First-principles data

1. monoclinic Ba2BiGa11O20 [Cm, monoclinic]: DFT-r2SCAN calculated minimum direct band gap with spin-orbit coupling 3.62 eV
2. orthorhombic Sc5AsSe4 [Immm, orthorhombic]: DFT-r2SCAN B_0 88 GPa
3. orthorhombic CoGe2 [Pnnm, orthorhombic], in the unit cell of IrGe2: HSE12s net magnetization 0.3 μB per atom
4. Mg4ZnIn7 [P-3m1]: DFT-r2SCAN (remark: metallic, and in good metals electrons carry most of the heat) Pugh's ductility index (B/G) 3.34, longitudinal sound velocity 3.40 km/s, shear wave velocity 1.57 km/s, mean acoustic wave velocity 1.77 km/s, Debye characteristic temperature 185 K, theoretical minimum κ_L 0.45 W/m·K
5. beta-NiAl, under uniaxial strain of +2% in the [110] direction: DFT-PBEsol V/N 12 Å³/atom [measured: unstrained NiAl (Pm-3m): volume 11.96 Å³/atom (diffraction)]
6. triclinic SrCuF6 [P-1, triclinic]: DFT-r2SCAN net magnetization 0.0 μB per atom
7. tetragonal CuGaAlO4 [P4122, tetragonal]: DFT-r2SCAN B_0 207 GPa
8. Dy3Co11B4 [P6/mmm]: DFT-r2SCAN (remark: 4f moments left out) volume scaling exponent of the magnetic moment 1.28, bulk modulus 183 GPa
9. Cd7ZnS5Se3 [P3m1], neutral S-on-Se antisite (site 3 of 3), 48-atom cell: B3PW91 calculated widest band gap in the vicinity of the Fermi level 1.962 eV, calculated highest occupied to lowest unoccupied eigenvalue gap 1.962 eV
10. trigonal Y3Ga5ZrO14 [P321, trigonal]: DFT-r2SCAN B_0 145 GPa
11. monoclinic LaEr3S6 [P21/m, monoclinic], T = 600 K: DFT-r2SCAN phonon frequency below which 50% of the heat is carried for a grain size of 100 nm 53 1/cm, phonon frequency below which 90% of the heat is carried for a grain size of 100 nm 111 1/cm
12. BaAc2BeS5 [I4/mcm]: DFT-r2SCAN average QTAIM charge of Ba 1.53 e, average QTAIM charge of Be 1.68 e, average QTAIM charge of Ac 2.06 e, average QTAIM charge of S -1.47 e
13. HfZr6N7 [R-3m]: DFT-PBEsol DOS within ~0.4 eV of E_F 0.325 states/eV per atom
14. orthorhombic LaY3Pd2 [Pmc21, orthorhombic]: DFT-r2SCAN electronic density of states at the Fermi level N(E_F) 0.95 per eV per atom
15. orthorhombic Sc2PaIO8 [Cmmm, orthorhombic]: DFT-r2SCAN nearest-neighbour I–O distance 2.07 Å, nearest-neighbour Pa–O distance 2.10 Å, nearest-neighbour Sc–O distance 2.11 Å
16. tetragonal Sn4Pb2SiC [I-4, tetragonal]: DFT (LDA) (remark: doubtful: it includes the strain energy of another functional's geometry) E_form 0.4 eV atom⁻¹
17. rhombohedral BaCoCu2 [R-3m, rhombohedral]: DFT (LDA) net magnetization 0.3 μB per atom
18. rhombohedral LaRhPt2 [R-3m, rhombohedral]: DFT-r2SCAN n(Pt 5d) per atom summed over filled states 8.9, Pt 5d-band center vs. E_F (occupied states) -3.64 eV
19. tetragonal MoWO6 [P4/n, tetragonal]: PET-MAD-S 1.6 (machine-learned potential) V/N 14 Å³/atom
20. Ca5RhPd2 [Pbam]: DFT-r2SCAN bare plasma frequency ω_pl 2.75 eV, RMS Fermi velocity 3.92 ×10⁵ m/s, ρ·λ 26.8 ×10⁻¹⁶ Ω m², smallest principal plasma frequency 2.55 eV, ω_p,max 2.92 eV, ρ × λ (best axis) 24.3 ×10⁻¹⁶ Ω m²
21. Sr3Cu4Ag2 [C2/m]: DFT-r2SCAN L* (CIELAB colour) 80, colour parameter a* -2, b* value 4, chroma C* 5
22. monoclinic Sr6AuP2N [P21/c, monoclinic]: r2SCAN+rVV10 distance to the convex hull 98 meV/atom, cohesion energy 3.67 eV atom⁻¹, ρ 4.53 g/cm3, ΔH_f (incl. SOC) -0.928 eV atom⁻¹
23. monoclinic Au3SnP7 [P21/m, monoclinic]: DFT-r2SCAN calculated smallest direct gap 0.41 eV, calculated band gap including spin-orbit coupling 0.14 eV
24. K3LiIrO4 [C2/c]: DFT-r2SCAN nearest-neighbour Ir–O distance 1.91 Å, nearest-neighbour Li–O distance 1.91 Å, nearest-neighbour K–O distance 2.67 Å